DFT results

crystal  symmetry  case  functional  remark  result  lab value
monoclinic K2SiO3 (potassium metasilicate)  P21/c, no. 14  -  vdW-DF-cx  -  formation energy -2.4 eV/atom  K2SiO3 (phase not stated): formation enthalpy = -1545.1 kJ/mol (298 K)
cubic Pd3VTe4  P-43m, no. 215  -  r2SCAN+rVV10  -  interband ε2 (3 eV) 8.9; interband ε2 (5 eV) 4.1  -
a-InGeTe3  -  -  r2SCAN+rVV10  a learned potential made the glass; its conductivities tend to be high  Cahill-Pohl minimum thermal conductivity at 300 K 0.27 W/(m K); Cahill-Pohl minimum thermal conductivity at high temperature 0.27 W/(m K); longitudinal speed of sound 2.45 km/s; transverse speed of sound 1.34 km/s  -
orthorhombic Ba2BiAlS5  Pnma, no. 62  -  r2SCAN+rVV10  -  electrons per atom (filled shells, S 3p) 5.0; band centre from the valence band top (filled shells, S 3p) -1.47 eV  -
orthorhombic MnScSn2Te5  Cmc21, no. 36  -  r2SCAN+rVV10  -  states at the Fermi level per eV per atom of its element (Mn 3d) 0.18; states at the Fermi level per eV per atom of its element (Sc 3d) 0.13; states at the Fermi level per eV per atom of its element (Sn 5s) 0.13; states at the Fermi level per eV per atom of its element (Sn 5p) 0.11; states at the Fermi level per eV per atom of its element (Te 5s) 0.004; states at the Fermi level per eV per atom of its element (Te 5p) 0.36  -
monoclinic BaBiBS4  P21/m, no. 11  -  r²SCAN  -  electron mass (along b) 0.30 m_e; electron mass (at 3° from [101]) 1.0 m_e; electron mass (at 19° from [10−1]) 2.9 m_e  -
Ta5Al2Sn  Fmmm  -  r²SCAN  -  mean Bader charge (Ta) 0.21 e; mean Bader charge (Al) -0.04 e; mean Bader charge (Sn) -0.96 e  -
amorphous Si52Y21Mg17Al10 oxynitride with 20% N  -  -  r2SCAN+rVV10  a learned potential made the glass  density 3.44 g/cm³  -
hexagonal yttrium sesquioxide  P-3m1, no. 164  substitutional H impurity at the O site (HO) (6-fold site), 11.1% H  OFR2  -  computed widest gap near the Fermi level 3.669 eV; computed gap between filled and empty levels 0.000 eV  undoped Y2O3 (cubic, Ia-3): band gap = 5.6 eV
GaNbO4  C2/m  +1.5% biaxial strain in the (001) plane  HSE06+BSE  -  binding energy of the lowest direct exciton 1.033 eV; energy of the lowest bright exciton 4.547 eV; refractive index at 589 nm with excitons 2.167  -
trigonal In6P3BiSb2  P3m1, no. 156  -  r²SCAN  -  lowest optical phonon at the zone centre (negative if imaginary) 21.03 cm⁻¹  -
trigonal RbFeMo2O8 (rubidium iron molybdate)  P-3m1, no. 164  -  r2SCAN+U  -  gap slope with pressure 20.5 meV/GPa; computed gap slope with log volume -0.58 eV; computed least direct gap slope with log volume -0.47 eV; log moment slope with log volume 0.01; hydrostatic bulk modulus 28.1 GPa  -
tetragonal Mn2Cu3  I4/mmm, no. 139  -  r²SCAN  not the ground state  formation energy 0.0 eV/atom  -
rhombohedral InSbTe3  R3m, no. 160  -  r²SCAN  -  density 5.60 g/cm³; energy above competing phases 35 meV/atom; cohesive energy 2.61 eV/atom  -
CsCl-type CaPd  -  -  r²SCAN  -  volume 22 Å³/atom  -
vacancy-ordered double perovskite rubidium hexaiodoplatinate(IV)  -  -  r2SCAN and r2SCAN+rVV10  has imaginary modes  highest polar longitudinal frequency 184 cm-1  -
tetragonal TaAs(001) grown on tetragonal YSi2(001)  -  -  r2SCAN+rVV10  -  work of separation 1.42 J/m²; shortest distance across 2.47 Å; contact potential 0.00349 eV  -
Mg6RuTe2  P-62m  -  r²SCAN  -  plasma frequency 1.71 eV; rms Fermi velocity 3.62 ×10⁵ m/s; resistivity times mean free path 64.9 ×10⁻¹⁶ Ω m²; lowest plasma frequency 1.68 eV; highest plasma frequency 1.75 eV; resistivity times mean free path along best axis 64.9 ×10⁻¹⁶ Ω m²  -
beta-gallium monotelluride  -  -  r2SCAN+D4  -  volume 31 Å³/atom  GaTe (C2/m): volume = 29.94 Å³/atom (diffraction)
hexagonal MnNi3Ge2  P63/mmc, no. 194  -  r²SCAN  -  interband ε2 (0.5 eV) 49; interband ε2 (0.75 eV) 28; interband ε2 (1 eV) 31; interband ε2 (1.25 eV) 36; interband ε2 (1.5 eV) 24; interband ε2 (2 eV) 17  -
Mo2CrPtN  P4/mmm  -  GGA-PBEsol  -  lattice constant a 4.044 Å; lattice constant c 3.848 Å; density 11.95 g/cm³; mean distance to the nearest neighbour 2.137 Å  -
tetragonal Cs2AuH5  I4mm, no. 107  -  r²SCAN  without LO-TO splitting  highest zone-center phonon 2075 cm-1  -
cubic Ca3SnBr3  Pm-3m, no. 221  -  r²SCAN  -  computed band gap 0.0 eV  -
LiPdIrF6  P-31c  -  r²SCAN  -  energy above hull 16 meV/atom; cohesive energy 3.90 eV/atom; density 6.44 g/cm³; formation energy with spin-orbit coupling -1.902 eV/atom  -
trigonal Ba3ZrTi2O9  P-3m1, no. 164  mobile electrons  r2SCAN with spin–orbit coupling  -  Seebeck coefficient at 300 K (doping 1e+18 per cm³) -619 μV/K; Seebeck coefficient at 300 K (doping 1e+19 per cm³) -422 μV/K; Seebeck coefficient at 300 K (doping 1e+20 per cm³) -234 μV/K; Seebeck coefficient at 300 K (doping 1e+21 per cm³) -89 μV/K  -
PdAuSe4  P2/m  (100) surface, ending in Se over Se and PdAu  r²SCAN  -  outer atoms move out from slab middle (Se) -0.03 Å  -
hexagonal MgFe3Ru3P4  P-6m2, no. 187  -  r²SCAN  -  formation energy -0.5 eV/atom  -
orthorhombic SrMnOS  Cmc21, no. 36  -  r²SCAN  -  switching barrier upper bound 139 meV/atom; polar well depth upper bound 116 meV/atom; ideal switching field upper bound 44.0 MV/cm; non-polar reference's energy above the crystal 139 meV/atom  -
orthorhombic Eu2GeB2O8  Pbcn, no. 60  -  r²SCAN  -  bulk over shear modulus 1.84; longitudinal sound speed 6.11 km/s; transverse sound speed 3.43 km/s; mean sound speed 3.81 km/s; Debye temperature 512 K; minimum lattice thermal conductivity 1.5 W/(m K)  -
monoclinic La2NiGaO6  C2/m, no. 12  -  r2SCAN+U shifted to the HSE06 gap  -  refractive index at 589 nm (at 61° from c) 2.84; refractive index at 589 nm (along b) 2.89; refractive index at 589 nm (at 27° from a) 3.32  -
Sr2CaWO6  I4/m  La on Ca's site, in the growth that favours it most  r2SCAN with HSE06 band edges  further charges may be stable; The perfect crystal gains by a distortion that a defect or a carrier set off in another calculation, so it is probably unstable at 0 K, and these numbers are for the undistorted form  formation energy with Fermi level at valence band top (charge +2) -4.10 eV; formation energy with Fermi level at valence band top (charge +1) -2.80 eV  -
monoclinic ordered Hg0.5Cd0.5Te  Cm, no. 8  at 300 K  r2SCAN+rVV10  -  lattice thermal conductivity 0.61 W/(m K); isotopically pure lattice thermal conductivity 0.61 W/(m K); lattice thermal conductivity in 100 nm grains 0.50 W/(m K); lattice thermal diffusivity 0.52 mm²/s; isochoric heat capacity 1.17 MJ/(m³ K); heat capacity weighted anharmonic linewidth percent of frequency 6.0  -